Calculated properties

According to HSE06 with spin–orbit coupling, holes in cubic K2LiAlF6 (Fm-3m) has a Seebeck coefficient at 900 K (doping 1e+18 per cm³) of 897 μV/K, a Seebeck coefficient at 900 K (doping 1e+19 per cm³) of 698 μV/K, a Seebeck coefficient at 900 K (doping 1e+20 per cm³) of 500 μV/K and a Seebeck coefficient at 900 K (doping 1e+21 per cm³) of 301 μV/K. According to r²SCAN, an orthorhombic Pd3La4Si(010) slab (Pmm2, no. 25) (La2Pd2-terminated, with La2PdSi beneath and, on the other side, La2PdSi-terminated, with La2Pd2 beneath) has a mean surface energy of 1.00 J/m² and a mean tensile surface stress averaged over directions of 1.1 N/m. According to HSE, CaAsH (P21/m) (on the lattice of SrAsH) has a computed smallest direct gap of 1.605 eV. Experimentally, C10H7Br2NO3S (P-1) has a volume of 13.14 Å³/atom (293 K, diffraction). According to r2SCAN+rVV10, triclinic C10H7Br2NO3S (P-1, no. 2) has a volume of 12 Å³ per atom.